First-principles data

[DFT (r2SCAN)] Ca₂IrPtGe₄ (calcium iridium platinum germanide) (Amm2): average volume per atom = 19 Å3/atom
[DFT (r2SCAN)] SbP₃O₉ (Cc): average volume per atom = 15 Å3/atom
[PET-MAD-S 1.6+D3(BJ) (machine-learned potential)] 1T-HfS2 (P-3m1): average volume per atom = 22 Å3/atom
[DFT (r2SCAN)] Ba₈Si (barium silicide) (I4/mmm): average volume per atom = 57 Å3/atom
[DFT (r2SCAN)] Na-Sn compound NaSn₂ (C2/m): average volume per atom = 30 Å3/atom [expt.: volume = 28.91 Å³/atom (150 K, diffraction)]
[MACE-MPA-0 (machine-learned potential)] Ti-Rh-Ag compound TiRhAg₂ (I4/mmm), under 4.5 GPa pressure: average volume per atom = 16 Å3/atom
[SevenNet-0 (machine-learned potential)] Co-Fe compound CoFe₇ (Fm3̄m): average volume per atom = 12 Å3/atom
[r²SCAN+U] VSi₂O₆ (Pbca): average volume per atom = 11 Å3/atom
[MACE-MPA-0 (machine-learned potential)] HfSn₃S₇Se (R3m), under biaxial strain of -1.6% in the (0001) plane: average volume per atom = 24 Å3/atom
[r²SCAN+rVV10] AgBi₅Te₂ (silver bismuth telluride) (R3m): average volume per atom = 34 Å3/atom
[r²SCAN+rVV10] Ti₉Cd₂Tl₂Al₂C₅ (R3m): average volume per atom = 15 Å3/atom
[r²SCAN+rVV10] C₁₆H₁₅F₃N₂S (P1̄): average volume per atom = 10 Å3/atom
[HSEsol] CaCdIn(OH)S₃ (R3̄m): average volume per atom = 18 Å3/atom
[DFT (r2SCAN)] Ta-Nb-V compound TaNbV₄ (F4̄3m): average volume per atom = 15 Å3/atom
[SevenNet-l3i5+D3(BJ) (machine-learned potential)] Se₂Cl (C2/m): average volume per atom = 24 Å3/atom
[r²SCAN+rVV10] GaCl₄ (gallium chloride) (C2/m): average volume per atom = 28 Å3/atom
[r²SCAN+U] Ba3MgW2O9 (C2): average volume per atom = 14 Å3/atom
[SevenNet-0 (machine-learned potential)] RbLiH2Br2Cl2 (C2): average volume per atom = 28 Å3/atom
[DFT (r2SCAN)] Zr-Zn-In compound Zr₄Zn₂In₅ (P2/m): average volume per atom = 21 Å3/atom
[rev-vdW-DF2] Nb₂Te (niobium telluride) (P4/nmm): average volume per atom = 21 Å3/atom
[DFT (r2SCAN)] Mg-Au-Zn compound MgAu₃Zn (P2₁/m): average volume per atom = 17 Å3/atom
[DFT (r2SCAN)] Co₂Fe₀.₂₅Hf₀.₇₅Al (Fm3̄m), random substitutional alloy: average volume per atom = 13 Å3/atom
[DFT-PBEsol] VCoGe₂ (vanadium cobalt germanide) (P4/nmm): average volume per atom = 13 Å3/atom
[mBEEF] HfFeCoGa (F-43m): average volume per atom = 13 Å3/atom
[r²SCAN+U] TlBaMoF6 (P-31c): average volume per atom = 18 Å3/atom
[hybrid DFT (HSE06)] TaNb₂Se₃ (tantalum niobium selenide) (R32): average volume per atom = 17 Å3/atom
[DFT (r2SCAN)] Cs6LiTl5Sn7 (Cm): average volume per atom = 41 Å3/atom
[r²SCANh] Rb2Lu4Cu4S9 (C2/m): average volume per atom = 21 Å3/atom
[r²SCAN+rVV10] C16H12N2NiO5 (P-1): average volume per atom = 10 Å3/atom
[DFT (r2SCAN)] Pu-Ru-Sn compound PuRu₂Sn (Fm3̄m): average volume per atom = 18 Å3/atom
[DFT-PBEsol] Sr-Ca-Ni-Zn compound SrCaNi₂Zn (Imm2): average volume per atom = 20 Å3/atom
[DFT (r2SCAN)] CaCuCrSe₃ (calcium copper chromium selenide) (P2₁/m): average volume per atom = 20 Å3/atom